Computed values

formula & space group & system & functional & remark & net magnetization [Bohr magnetons per atom] & expt. \\
\hline
CsRb2As & Fm-3m, #225 & - & DFT-r2SCAN & - & 0.0 & - \\
TiTa2Te4 & C2/m & (110) surface, 3.5 Å film & DFT-r2SCAN & - & 0.3 & - \\
NaCd11 & I4_1/amd, #141 & - & DFT-r2SCAN & - & 0.0 & - \\
MoCoPd2 & P4/mmm, #123 & - & DFT-r2SCAN & - & 0.6 & - \\
EuZnSbF & P4/nmm & - & DFT-r2SCAN & - & 0.0 & - \\
(100) FeCo5Ni2 surface & I4/mmm, #139 & 5.2 Å thick film & WC & - & 1.6 & - \\
B3 beryllium telluride & - & - & HSE06+D3 & - & 0.0 & - \\
TiCr3Al2 & P4/mmm & - & DFT-PBEsol & - & 1.1 & - \\
Sr16Mn8O29 & P1, #1 & - & r2SCAN+U & - & 0.0 & - \\
PdCrO2 & R-3m & - & r2SCAN+U & - & 0.0 & - \\
YRhAsO & P4/nmm, #129 & - & DFT-PBEsol & - & 0.0 & - \\
Mn3CdN & Pm-3m, #221 & cell parameters taken from Mn3ZnN & DFT-PBEsol & - & 0.8 & - \\
BaLuFe4O7 & P2_1, #4 & - & r2SCAN+U & - & 0.1 & - \\
Ni3GeS4 & C2, #5 & - & DFT-r2SCAN & - & 0.0 & - \\
NbCoNiRu & Pmmm & - & DFT-r2SCAN & - & 0.4 & - \\
Na2Hg2IrO6 & C2/m & - & DFT-r2SCAN & - & 0.0 & - \\
Cu6AlSi & Pmm2, #25 & - & DFT-r2SCAN & - & 0.0 & - \\
SrCa7Mn7TiO23 & P1 & - & r2SCAN+U & - & 0.6 & - \\
orthorhombic La2TiO5 & - & - & DFT-r2SCAN & - & 0.0 & - \\
Mn3Si & Fm-3m & - & DFT-r2SCAN & - & 0.8 & - \\
CeSi (cerium monosilicide) & Pnma, #62 & - & PBE+D3 & - & 0.3 & saturation moment per atom = 0.875 μB (orthorhombic FeB-type, single crystal) \\
Ca3SnTe4 & P4/mmm, #123 & - & DFT-HSE06 & - & 0.0 & - \\
MnFe4Pt4Ni & P4mm, #99 & - & DFT-r2SCAN & - & 1.8 & - \\
YFeSc2O6 & P2_1, #4 & - & r2SCAN+U & - & 0.0 & - \\
MnPa2S6 & Pnnm, #58 & - & r2SCAN+rVV10 & - & 0.0 & - \\
NpPd2Si2 & I4/mmm, #139 & - & DFT-HSE06 & not the ground state & 0.8 & - \\
Na4Cl & R-3m, #166 & - & DFT-r2SCAN & - & 0.0 & - \\
Ti2Si2CrC5 & P3m1 & - & rSCAN & - & 0.2 & - \\
Co8Al & I4/mmm, #139 & FM ordering & DFT-r2SCAN & - & 1.5 & - \\
SrCu3As2 & P-3m1, #164 & - & r2SCAN+rVV10 & - & 0.0 & - \\
wurtz-kesterite Ag2FeSiS4 & - & ↑↓↑↓ spin order & AM05 & - & 0.0 & - \\
CrPt2In & P4/mmm, #123 & (001) plane strained biaxially by +2.4% & DFT-HSE06 & doubtful: the run may have ended in a false, metastable or unconverged electronic or spin state & 0.0 & - \\